alpha-Si3N4: theory against experiment

### Cohesive energy
| source | value | notes |
|---|---|---|
| expt. | 3993.2 kJ/mol, or 5.9124 eV per atom | α |
| r2SCAN | 6.02 eV/atom | calculated |
| r²SCAN+rVV10 | 6.14 eV/atom | calculated |
| diffusion Monte Carlo on cohesion (with LDA's fixed nodes) | 6.098 eV/atom | calculated |

### Young's modulus
| source | value | notes |
|---|---|---|
| expt. | 310 GPa | α, ceramic |
| expt. | 320 GPa | α, ceramic |
| MACE-MPA-0 (machine-learned potential) | 335.3 GPa | calculated |
| PET-OMAD-S (machine-learned potential) | 308.4 GPa | calculated |
| r²SCAN+rVV10 | 360 GPa | calculated |
| r2SCAN | 362 GPa | calculated |
| PET-MAD-S 1.6 (machine-learned potential) | 343.3 GPa | calculated |
| PBEsol | 328.4 GPa | calculated |

### Lattice thermal conductivity at 300 K
| source | value | notes |
|---|---|---|
| expt. | 59 W/(m K) | thermal conductivity, 300 K |
| r2SCAN | 150 W/(m K) | calculated |
| Boltzmann equation in r²SCAN | 154 W/(m K) | calculated |
| Boltzmann equation in PBEsol | 115.3 W/(m K) | calculated |
| Boltzmann equation in the hybrid HSE06, by the Boltzmann equation in HSE06 | 145.4 W/(m K) | calculated |

### Lattice constant a
| source | value | notes |
|---|---|---|
| expt. | 7.748 Å | α, polycrystal, X-ray diffraction |
| expt. | 7.818 Å | α, single crystal, X-ray diffraction |
| LDA | 7.724 Å | calculated |
| PBE | 7.812 Å | calculated |
| HSE06 | 7.742 Å | calculated |
| r2SCAN | 7.752 Å | calculated |
| PBEsol | 7.774 Å | calculated |

### Static dielectric constant
| source | value | notes |
|---|---|---|
| expt. | 7.68 | α, CVD, at 35 GHz, density 3.15 g/cm3 |
| r2SCAN | 7.7 | calculated |
| PBE | 8.223 | calculated |
| r²SCAN+D3(BJ)-ATM | 7.682 | calculated |
| r²SCAN+D4 | 7.679 | calculated |
| PBEsol | 8.258 | calculated |

### Density
| source | value | notes |
|---|---|---|
| expt. | 3.18 g/cm³ | α, x-ray diffraction |
| expt. | 3184 kg/m³, or 3.184 g/cm³ | α |
| expt. | 3.2 g/cm³ | α, 300 K |
| SCAN | 3.2 g/cm³ | calculated |
| derived from the RPA on the volume (on r²SCAN's orbitals) | 3.167 g/cm³ | calculated |
| LDA | 3.205 g/cm³ | calculated |
| r2SCAN | 3.19 g/cm³ | calculated |
| HSE06 | 3.19 g/cm³ | calculated |
| r²SCAN+rVV10 | 3.2 g/cm³ | calculated |
| PBEsol | 3.16 g/cm³ | calculated |
| PBE | 3.115 g/cm³ | calculated |

### Volume
| source | value | notes |
|---|---|---|
| expt. | 10.49 Å³/atom | diffraction |
| SevenNet-l3i5 (machine-learned potential) | 10.67 Å³/atom | calculated |
| PBEsol | 10.53 Å³/atom | calculated |
| r2SCAN | 10.45 Å³/atom | calculated |
| SevenNet-0 (machine-learned potential) | 10.67 Å³/atom | calculated |
| HSE06 | 10.42 Å³/atom | calculated |
| PW91 | 10.8 Å³/atom | calculated |
| PBE | 10.68 Å³/atom | calculated |
| vdW-DF-C09 | 10.69 Å³/atom | calculated |
| non-SCC DFTB (tight binding) | 10.39 Å³/atom | calculated |
| PET-OMAD-S (machine-learned potential) | 10.54 Å³/atom | calculated |
| PET-OMat-S+D3(BJ) (machine-learned potential) | 10.48 Å³/atom | calculated |
| PET-MAD-S 1.6+D3(BJ) (machine-learned potential) | 10.35 Å³/atom | calculated |
| r²SCAN+D3(BJ)-ATM | 10.38 Å³/atom | calculated |
| LDA | 10.35 Å³/atom | calculated |

### Heat capacity at 300 K
| source | value | notes |
|---|---|---|
| expt. | 99.5 J/(mol K) | heat capacity, α, 298 K |
| expt. | 100 J/(mol K) | heat capacity, α |
| expt. | 23.789 cal/(mol K) | heat capacity, α, 298 K |
| r2SCAN | 91.7 J/(K mol Si3N4) | calculated |

### Lattice constant c
| source | value | notes |
|---|---|---|
| expt. | 5.619 Å | - |
| expt. | 5.62 Å | α |
| expt. | 5.617 Å | α, polycrystal, X-ray diffraction |
| expt. | 5.613 Å | α |
| PBE | 5.662 Å | calculated |
| LDA | 5.599 Å | calculated |
| HSE06 | 5.61 Å | calculated |
| PBEsol | 5.635 Å | calculated |
| r2SCAN | 5.619 Å | calculated |